Values from experiment

Researchers measured Ca2SiO4 (P21/c, 56 atoms per cell, 298 K, diffraction) and found that its cell volume V is 785 Å³, or 14.02 Å³ per atom.
When BaHBrO (Pnma, Z = 4, 295 K, neutron powder diffraction) is measured, the cell volume V is 343.4 Å³, or 21.46 Å³ per atom.
When VPO5 (Pnma, Z = 4, diffraction) is measured, the cell volume V is 332.4 Å³, or 11.87 Å³ per atom.
Researchers measured Bi2Se3 (paraguanajuatite, R-3m, hexagonal axes, 15 atoms per cell, synthetic) and found that its cell volume V is 423.4 Å³, or 28.23 Å³ per atom.
Researchers measured CuS (covellite, P63/mmc, 12 atoms per cell, single crystal, single-crystal XRD) and found that its cell volume V is 203.7 Å³, or 16.97 Å³ per atom.
When MnCr2O4 (Fd-3m, Z = 8, powder XRD) is measured, the cell volume V is 603.4 Å³, or 10.77 Å³ per atom.
When WO3 (P-1, 32 atoms per cell, diffraction) is measured, the cell volume V is 421.9 Å³, or 13.19 Å³ per atom.
Researchers measured BaB6 (cubic hexaboride, Pm-3m, 7 atoms per cell) and found that its cell volume V is 77.75 Å³, or 11.11 Å³ per atom.
Researchers measured Bi2Sr2Ca2Cu3O10 (BSCCO-2223, I4/mmm, 38 atoms per cell) and found that its cell volume V is 538.2 Å³, or 14.16 Å³ per atom.
Researchers measured TaFe2 (C14, P63/mmc, 12 atoms per cell) and found that its cell volume V is 158 Å³, or 13.17 Å³ per atom.
When ErZn12 (I4/mmm, Z = 2, diffraction) is measured, the cell volume V is 406.9 Å³, or 15.65 Å³ per atom.
Researchers measured YRe4Al8 (CeMn4Al8 type, I4/mmm, Z = 2) and found that its cell volume V is 424.7 Å³, or 16.33 Å³ per atom.